DFT results

With LDA, we obtain for NiPd3Zn4As4 (space group P-43m) a volume of 16.1 Å³/atom.
With HSE, we obtain for the Ga-Y pair (Ga_Zr–Y_Zr) in monoclinic ZrO2 (space group P21/c, no. 14) a net spin moment (charge -2) of 0 μB.
Calculations on monoclinic CaCr2O6 (space group C2/m, no. 12) with r²SCAN+U yield a formation energy of -2.14 eV/atom.
Calculations on trigonal LaPtBr (space group P-3m1, no. 164) with r²SCAN yield a magnetic moment of 0.00 μB/atom.
With r²SCAN+SOC, we obtain for CB electrons in tetragonal CoGa3 (space group P42/mnm, no. 136) (remark: The undoped crystal's own electrons and holes change the coefficient by 10 μV/K or more up to 10²¹ per cm³ at 300 K, up to 10²¹ at 600 K and up to 10²¹ at 900 K, and the second set's often at heavier doping and lower temperature too. Those values hang on the overlap, and on giving electrons and holes the same relaxation time) a Seebeck coefficient at 300 K (doping 1e+18 per cm³) of -5 μV/K, a Seebeck coefficient at 300 K (doping 1e+19 per cm³) of -5 μV/K, a Seebeck coefficient at 300 K (doping 1e+20 per cm³) of -5 μV/K and a Seebeck coefficient at 300 K (doping 1e+21 per cm³) of -7 μV/K.
With r²SCAN, we obtain for a tetragonal NaCd2InS4(102) slab (space group I-42m, no. 121) a surface ionization energy of 5.83 eV.
Calculations on Sr6RhGa (space group Amm2) with r²SCAN yield a field gradient Vzz (Rh) of 7.07 ×10²¹ V/m², a field gradient's asymmetry (Rh) of 0.21, a field gradient Vzz (Ga) of 7.43 ×10²¹ V/m², a field gradient's asymmetry (Ga) of 0.82, a quadrupole coupling size (Ga) of 30.7 MHz and a highest NQR line (Ga) of 17.0 MHz.
With r²SCAN+rVV10, we obtain for α-NaFeO2-type KBiS2 a band centre from the valence band top (filled shells, S 3p) of -1.62 eV.
Calculations on an O vacancy defect in triclinic Ba3Al4O9 (space group P-1, no. 2) (2i site at (0.04, 0.79, 0.37)) with r²SCAN with HSE06 band edges (remark: further charges may be stable) yield a zero phonon line (hole capture at charge +1) of 3.30 eV, a relaxation energy (hole capture at charge +1) of 2.37 eV, a mean phonon energy (hole capture at charge +1) of 40 meV, a lower bound on the Huang Rhys factor (hole capture at charge +1) of 58.7, a classical barrier to nonradiative capture (hole capture at charge +1) of 0.09 eV and an emission peak if radiative (hole capture at charge +1) of 0.93 eV.
Calculations on tetragonal Mn6AlGe (space group P4/mmm, no. 123) with r²SCAN yield a unscreened plasma energy of free electrons of 2.84 eV, a lowest plasmon of 16.89 eV, a sunlight absorbed by an opaque piece of 45 %, a daylight through a 10 nm film of 26 %, a width of hyperbolic range of 0.00 eV and a mean interband ε2 from 800 to 2500 nm of 36.
With r²SCAN+U+rVV10, we obtain for triclinic CsFe2SnBr8 (space group P1, no. 1) a distance to the next valence band of its spin of 0.16 eV.
With rMS-RPBEl, we obtain for Ti16Cu2Ag9 (space group C2/m) (far pair) a density of states within about 0.4 eV of the Fermi level of 0.841 states/eV per atom.
Calculations on the (101) surface of SrRhGa (space group P4/nmm) (11.2 Å film) with HSE yield a density of states within about 0.2 eV of the Fermi level of 0.628 states/eV per atom.
Calculations on monoclinic Ni2Ru (space group P2/m, no. 10) (same cell size and shape as Ni2Cu) with PBEsol+DMFT yield a largest lasting moment of a d shell in the paramagnet of 0.216 μB, a largest instantaneous moment of a d shell of 1.548 μB and a mass enhancement of the quasiparticles of 1.521.
With r²SCAN+rVV10, we obtain for monoclinic RbTl3Br8 (space group C2/m, no. 12) a volume of 38.1 Å³/atom.
With LDA, we obtain for orthorhombic As2O5 a lattice constant a of 4.610 Å, a lattice constant b of 8.376 Å and a lattice constant c of 8.662 Å. Experiment gives it a = 4.626, b = 8.45, c = 8.646 Å (diffraction, on the paper's own axes).
Calculations on Ge(NH2)2F2 (space group C2/m) with r²SCAN+rVV10 shifted to the HSE06 gap yield a refractive index at long wavelengths of 1.63, an electronic permittivity of 2.67, a refractive index at 589 nm of 1.65, a birefringence at long wavelengths of 0.066, a birefringence at 589 nm of 0.073 and a Abbe number of 69.
Calculations on CsNaSeF6 (space group P312) (+2% biaxial strain in the (0001) plane) with HSE06+BSE yield a binding energy of the lowest direct exciton of 2.447 eV, an energy of the lowest bright exciton of 3.359 eV and a refractive index at 589 nm with excitons of 1.627.
With EAM (force field), we obtain for L11 PtPd a lowest optical phonon at the zone centre (negative if imaginary) of 82.78 cm⁻¹.
Calculations on rhombohedral Ba2RhAg (space group R3m, no. 160) with r²SCAN+rVV10 yield a mean Bader basin volume (Ba) of 47.5 Å³, a mean Bader basin volume (Rh) of 30.7 Å³ and a mean Bader basin volume (Ag) of 26.4 Å³.
Calculations on tetragonal VPdCu (space group P4/nmm, no. 129) with r²SCAN+SOC yield a spin magnetisation of 0.15 T.
With r²SCAN, we obtain for benitoite-type BaSi4O9 a formation energy of -3.10 eV/atom.
With r²SCAN, we obtain for a slab model of the (010) surface of Bi2InSbTe6 (thickness t ≈ 10 Å (ordered-cell indices), Ga substitution at the outermost Sb sites) a work function of 4.25 eV.
Calculations on orthorhombic FeTaSe3 (space group Cmc21, no. 36) with r²SCAN+rVV10 yield a plasma frequency of 0.66 eV, a rms Fermi velocity of 1.74 ×10⁵ m/s, a resistivity times mean free path of 215 ×10⁻¹⁶ Ω m², a lowest plasma frequency of 0.35 eV, a highest plasma frequency of 0.90 eV and a resistivity times mean free path along best axis of 133 ×10⁻¹⁶ Ω m².
Calculations on the Mo self-interstitial in monoclinic BaMo3O10 (space group P21/c, no. 14) (at the chemical potential limit most favorable to the defect) with r²SCAN with HSE06 band edges yield a formation energy with Fermi level in mid gap of -0.43 eV.
With HSE, we obtain for Sb diffusing interstitially in zinc blende AlAs (q=-1) (remark: In r2SCAN a form with the displaced host atom further from the guest, or the host further rearranged, lies up to 0.6 eV below the lowest compact form) a migration barrier (in all three dimensions) of 0.74 eV.
With r²SCAN, we obtain for orthorhombic YSc2Cu4Ge2Si2 (space group Immm, no. 71) a mean interband ε2 from 800 to 2500 nm of 19.
With r²SCAN, we obtain for triclinic SrCaMoTe4 (space group P-1, no. 2) a density of 5.23 g/cm³, an energy above competing phases of 271 meV/atom, a cohesive energy of 3.65 eV/atom and a states at Fermi level of 0.35 per eV per atom.
With r²SCAN, we obtain for Ga3O3(PO4) (space group R3m) (remark: signs depend on the cell's orientation) an electrons' part of the Pockels coefficient (r13) of 0.10 pm/V, an electrons' part of the Pockels coefficient (r51) of 0.10 pm/V, an electrons' part of the Pockels coefficient (r22) of 0.05 pm/V and an electrons' part of the Pockels coefficient (r33) of -0.11 pm/V.
Calculations on orthorhombic UIrGe2 (space group Immm, no. 71) with r²SCAN yield an elastic constant (C11) of 218 GPa, an elastic constant (C12) of 67.0 GPa, an elastic constant (C13) of 117 GPa, an elastic constant (C22) of 242 GPa, an elastic constant (C23) of 85.8 GPa and an elastic constant (C33) of 208 GPa.
Calculations on cubic Mn4Rh4BiSb3 (space group P-43m, no. 215) with SevenNet-l3i5 (machine-learned potential) yield a bulk modulus of 93 GPa.
With r²SCAN, we obtain for monoclinic Ba8MgAu2 (space group C2/m, no. 12) a states at the Fermi level per eV per atom of its element (Ba 5d) of 1.08 and a states at the Fermi level per eV per atom of its element (Au 5d) of 0.057.